First-principles data

* Ho-Mg-Sn compound HoMgSn in I4/mmm: r2SCAN volume 25 Å³ per atom
* zincochromite (ZnCr₂O₄): PBEsol volume 10 Å³ per atom [observed: volume 10.32 Å³/atom (298 K, diffraction)]
* GeSe0.5S1.5 in I-42d, random alloy: r²SCAN+rVV10 volume 24 Å³ per atom
* MoNi4 in I4/m: r2SCAN volume 11 Å³ per atom [observed: volume 11.66 Å³/atom (diffraction)]
* Mo2S3 in P21/m: GFN1-xTB (tight binding) (remark: doubtful: it relaxed to a cell whose proportions differ from the given one's by over 8%) volume 19 Å³ per atom [observed: volume 16.48 Å³/atom (diffraction)]
* ordered In₀.₈Al₀.₂As in Cm, biaxial ε∥ = +1.5%, (100) plane: r2SCAN volume 28 Å³ per atom
* MgSc2Ir in P4/mmm: PBEsol volume 20 Å³ per atom
* rock-salt PbTe: r2SCAN volume 35 Å³ per atom [observed: volume 33.61 Å³/atom (298 K, diffraction)]